Simulation summary

Crystal  Space group  System  Theory  Remark  Result  measured
C6H8O4  P1, no. 1  +2.4% biaxial strain in the (010) plane  HSE06+BSE  -  lowest direct exciton binding energy 2.586 eV; photon energy of the first optically allowed exciton resonance 4.130 eV  -
NaCl-type tin monosulfide  -  -  r2SCAN+rVV10  -  V/N 24 Å³/atom  volume = 24.39 Å³/atom (diffraction)
La3YS6  R-3  -  r2SCAN and r2SCAN+rVV10  -  low-frequency dielectric constant 13  -
RbBa4Sb3O  I4/mcm  holes  r2SCAN with spin–orbit coupling  The undoped crystal's own electrons and holes change the coefficient by 10 μV/K or more up to 10¹⁸ per cm³ at 900 K, and the second set's often at heavier doping and lower temperature too. Those values hang on the gap, and on giving electrons and holes the same relaxation time. r2SCAN usually makes a gap too narrow. HSE06 gives these bands a gap of 1.51 eV  Seebeck coefficient (1e+18 cm⁻³ doping, 900 K) 328 μV K⁻¹; Seebeck coefficient (1e+19 cm⁻³ doping, 900 K) 504 μV K⁻¹; Seebeck coefficient (1e+20 cm⁻³ doping, 900 K) 313 μV K⁻¹; Seebeck coefficient (1e+21 cm⁻³ doping, 900 K) 118 μV K⁻¹  -
cubic titanium disulfide  Fd-3m, no. 227  -  GFN1-xTB (tight binding)  -  computed bandgap energy 0.3 eV  TiS2 (P-3m1): band gap = 0.3 eV (give or take 0.1, an indirect gap, at an unstated temperature, by angle-resolved photoemission, on a nearly stoichiometric sample)
AlRbS2  C2/c, no. 15  -  PBEsol  -  bulk elastic modulus 17 GPa  -
AgTaO3/KTaO3 (substrate: KTaO3(001))  -  -  a dielectric-dependent hybrid with spin–orbit coupling  -  valence-band offset (AgTaO3 minus KTaO3) 0.693 eV; computed bandgap of AgTaO3 3.232 eV; computed bandgap of KTaO3 3.775 eV  -
AlCu2Zn  Pmm2, no. 25  -  r2SCAN  -  Al quadrupolar coupling magnitude 0.751 MHz; frequency of the uppermost Al NQR line 0.214 MHz  -
Li2NpMo2O10  P-1  -  HSE06  -  magnitude of the largest Np magnetic moment within atomic spheres 0.81 Bohr magnetons  -
LaPRh2Si  I4mm, no. 107  -  PBEsol+DMFT  -  computed bandgap energy 0.0 eV  -
Ge4Lu6O17  P2/c, no. 13  neutral Ge vacancy defect, site 4g at 0.12 0.36 0.9, Ge-rich  r2SCAN  -  formation energy before geometry optimization 12.42 eV; change in net magnetic moment 2 Bohr magnetons  -
GaO6Y3  Cmc21, no. 36  at 10 GPa  mBJ  -  absorption edge at α = 10 μm⁻¹ 6.700 eV; reflectance at 589 nm 9.236 %; RI at 589 nm 1.873; imaginary part of the refractive index at 589 nm 0.000; RI at 193 nm 2.388; imaginary part of the refractive index at 193 nm 0.066  -